Formula & Symmetry & System & Functional & Result & lab value \\
\hline
ScTi2PtN & I4/mcm & - & r²SCAN+rVV10 & width of the hyperbolic range of photon energy 0.00 eV; chroma C* 10; lightness L* 78; redness a* 3; yellowness b* 10; least plasma energy over polarisations 2.07 eV & - \\
trigonal PtCuAl & P3m1 & - & PBEsol & phonon-limited resistivity at 300 K 8.5 μΩ cm & - \\
orthorhombic NiIrB & Fdd2 & - & PBE & density 12.78 g/cm³; energy above competing phases 1 meV/atom; cohesive energy 6.33 eV/atom; states at Fermi level 0.65 per eV per atom & - \\
monoclinic Be$_3$Al$_4$O$_9$ & Cm & - & r2SCAN & bulk modulus 203 GPa & - \\
Ga3InN4 & P-43m & - & PET-MAD-S 1.6 (machine-learned potential) & shear modulus (Hill average) 92.19 GPa; Young's modulus (Hill average) 235.2 GPa; elastic constant C11 245.8 GPa; elastic constant C12 139.2 GPa; elastic constant C44 133.1 GPa; Poisson's ratio (Hill average) 0.276 & - \\
orthorhombic KSnF$_3$ & Pnma & - & HSE06 & theoretical least direct gap 5.19 eV & - \\
tetragonal Cs$_2$PdF$_5$ & P4/mmm & - & r2SCAN & largest atomic moment 0.43 μB; magnetisation 0.00 T; lead of parallel spins over the best other order -50 meV per magnetic atom & - \\
Sr2CuF6 & Cmce & - & PBEsol & density 4.42 g/cm³ & Sr2CuF6 (P-4b2): density 4.36 g/cm³ (X-ray density, X-ray powder diffraction) \\
tetragonal ordered Mg$_{0.5}$Zn$_{0.5}$O & P4/mmm & +1.5% shear, axes [001] and [100] & AM05+U & mean electron mass 0.26 m_e & - \\
LiMgN & Pnma & (001) surface, 7.5 Å film & PBE & surface electron affinity 2.64 eV & - \\
monoclinic CrI$_2$ & C2/m & - & r²SCAN+rVV10 & density 5.07 g/cm³; energy above competing phases -21 meV/atom; cohesive energy 2.81 eV/atom & density 5.196 g/cm³ (monoclinic); CrI2 (phase not stated): cohesive energy 2.65 eV per atom (heats of formation) \\
Mg3NiS4 & Pm-3m & - & r²SCAN+rVV10 & largest atomic moment 1.37 μB; magnetisation 0.00 T; lead of parallel spins over the best other order -294 meV per magnetic atom & - \\
monoclinic Rh$_3$CuSn$_2$ & C2/m & - & r2SCAN & density 10.98 g/cm³; energy above competing phases 24 meV/atom; cohesive energy 4.81 eV/atom; states at Fermi level 0.34 per eV per atom & - \\
CuO & P6222 & - & r²SCAN+rVV10 & volume 9.7 Å³/atom & CuO (C2/c): volume 9.85 Å³/atom (diffraction) \\
calcite-type MgCO$_3$ & - & - & PBEsol & shear modulus (Hill average) 67.32 GPa; Young's modulus (Hill average) 168.7 GPa; elastic constant C11 257.6 GPa; elastic constant C12 76.63 GPa; elastic constant C13 60.98 GPa & shear modulus 68 GPa (Voigt-Reuss-Hill average of ultrasonic constants), Young's modulus 169.7 GPa (magnesite), C11 259 GPa (ultrasonic), C12 76 GPa (Brillouin scattering), C13 58.8 GPa (ultrasonic) \\
B2 RhAl & Pm$\bar{3}$m & under 4.5 GPa pressure & r2SCAN & volume 12.9 Å³/atom & - \\
rhombohedral Bi$_2$TeI & R$\bar{3}$m & - & r2SCAN & width of the hyperbolic range of photon energy 0.00 eV; chroma C* 6; lightness L* 76; redness a* -1; yellowness b* -6; share of sunlight that a flat surface absorbs 51 % & - \\
cubic Mg$_8$Pb$_3$Ge & Pm$\bar{3}$m & - & PET-OMAD-S (machine-learned potential) & shear modulus (Hill average) 26.67 GPa; Young's modulus (Hill average) 63.87 GPa; highest zone-centre vibration of the computed cell 270.7 cm⁻¹; energy of mixing from Mg2Pb and Mg2Ge in the Fm-3m structure 13.79 meV/atom; Poisson's ratio (Hill average) 0.197; longitudinal speed of sound in a polycrystal 3.808 km/s & - \\
tetragonal Mg$_2$HgSSe$_2$ & I$\bar{4}$m2 & - & r2SCAN & hole mass (harmonic mean over directions) 0.439 m_e & - \\
orthorhombic Li$_4$La$_3$Sn$_4$ & Immm & - & r2SCAN & energy of formation -0.77 eV/atom & - \\
monoclinic CaRh$_2$O$_4$ & P2/m & - & r2SCAN & energy of formation -1.58 eV/atom & - \\
CdZnTe2 & P-4m2 & - & PBEsol & hole mass (harmonic mean over directions) 0.156 m_e; shear modulus (Hill average) 18.02 GPa; Young's modulus (Hill average) 47.86 GPa; elastic constant C11 74.39 GPa; elastic constant C12 25.20 GPa & - \\
monoclinic Sr$_8$Al$_{12}$O$_{21}$Te$_2$ & Pm & - & r²SCAN with independent particles and HSE06's gap, at long wavelengths & long-wave birefringence by independent particles 0.034; long-wave refractive index by independent particles 1.81 & - \\
MnCoZnGe & I-4m2 & - & r2SCAN & energy of formation -0.01 eV/atom & - \\